compound  space group  system  functional  result  expt.
BaB<sub>6</sub>  Pm-3m  -  PET-OMAD-S (machine-learned potential)  lowest q = 0 optical phonon frequency ν<sub>opt</sub> (minus sign if imaginary) 242.9 1/cm; isotropically averaged linear thermal expansion coefficient (TEC) at room temperature 1.801 ×10⁻⁶ K⁻¹; mean Gruneisen parameter ⟨γ⟩ (300 K) 0.377; Cp (300 K) 97.72 J/(mol K); entropy at 298.15 K 76.02 J/(mol K)  linear thermal expansion coefficient = 6.8 10⁻⁶/K (CaB6 type, mean coefficient), standard entropy = 24.52 cal/(mol K) (298 K)
rutile OsO<sub>2</sub>  -  -  PET-OMAD-S (machine-learned potential)  lowest q = 0 optical phonon frequency ν<sub>opt</sub> (minus sign if imaginary) 155.2 1/cm; isotropically averaged linear thermal expansion coefficient (TEC) at room temperature 2.361 ×10⁻⁶ K⁻¹; mean Gruneisen parameter ⟨γ⟩ (300 K) 0.701; Cp (300 K) 54.24 J/(mol K); entropy at 298.15 K 52.68 J/(mol K)  linear thermal expansion coefficient = 0 10⁻⁶/K (rutile, along c, 298 K), heat capacity = 13.646 cal/(mol K) (298 K), standard entropy = 51.882 J/(mol K) (298 K)
RuGa  R-3m  -  PET-OMAD-S (machine-learned potential)  isotropically averaged linear thermal expansion coefficient (TEC) at room temperature 10.46 ×10⁻⁶ K⁻¹; mean Gruneisen parameter ⟨γ⟩ (300 K) 2.212; Cp (300 K) 48.02 J/(mol K); entropy at 298.15 K 65.30 J/(mol K)  -
AlB2-type ScB<sub>2</sub>  P6/mmm  at p = 20 GPa  PBEsol  entropy at 298.15 K 28.722 J/(mol K)  -
griceite (LiF)  -  -  PET-OMAD-S (machine-learned potential)  isotropically averaged linear thermal expansion coefficient (TEC) at room temperature 33.52 ×10⁻⁶ K⁻¹; mean Gruneisen parameter ⟨γ⟩ (300 K) 1.895; Cp (300 K) 42.96 J/(mol K); entropy at 298.15 K 35.86 J/(mol K)  linear thermal expansion coefficient = 36 10⁻⁶/K, Grüneisen parameter = 1.58 (283 K), heat capacity = 41.6 J/(mol K) (298.15 K, evaluated compilation), standard entropy = 35.66 J/(mol K) (single crystal, 298.15 K, low-temperature calorimetry)
hieratite (K<sub>2</sub>SiF<sub>6</sub>)  -  -  r²SCAN+rVV10, harmonic  edge wavenumber ratio ν<sub>high</sub>/ν<sub>low</sub> for the first gap in the r2SCAN lattice vibration spectrum (1 in the absence of a gap) 1.34; r2SCAN zero-point vibrational energy 60.2 meV atom⁻¹; vibrational entropy S<sub>vib</sub> at 298 K (r2SCAN) 217.8 J/(mol K)  standard entropy = 226 J/(mol K) (298 K)
K<sub>2</sub>Pt  Pnma  temperature: 600  PET-OMAD, anharmonic (SCPH), on a structure that the potential relaxed and DFT didn't  vibrational entropy at 600 K from SCPH with a machine-learning potential 204.9 J/(mol K); dynamical stabilization temperature (SCPH, machine-learned potential) 0.0 K  -
TmTl<sub>7</sub>  Fm-3m  -  PET-OMat, quasi-harmonic to first order, at constant pressure, on a structure that the potential relaxed and DFT didn't  molar heat capacity C<sub>p</sub> at room temperature using a machine-learning force field 210.4 J/(mol K)  -
ordered RbI<sub>0.25</sub>Cl<sub>0.75</sub>  Pm-3m  -  PBEsol  ε<sub>∞</sub> (isotropic average) 2.496; isotropically averaged linear thermal expansion coefficient (TEC) at room temperature 46.18 ×10⁻⁶ K⁻¹; mean Gruneisen parameter ⟨γ⟩ (300 K) 1.891; Cp (300 K) 53.14 J/(mol K); entropy at 298.15 K 105.94 J/(mol K); polarization-averaged long-wavelength refractive index 1.580  -
PdPt2Cl6  C2/m  -  r²SCAN+rVV10, harmonic, at constant volume  C<sub>v</sub> (r2SCAN, harmonic, T = 298 K) 204.3 J/(mol K)  -
YTe  P-6m2  -  PBEsol  entropy at 298.15 K 82.70 J/(mol K)  -
Zn<sub>4</sub>SeO<sub>3</sub>  P-43m  -  PBEsol  isotropically averaged linear thermal expansion coefficient (TEC) at room temperature 6.134 ×10⁻⁶ K⁻¹; mean Gruneisen parameter ⟨γ⟩ (300 K) 0.828; Cp (300 K) 172.96 J/(mol K); entropy at 298.15 K 213.84 J/(mol K)  -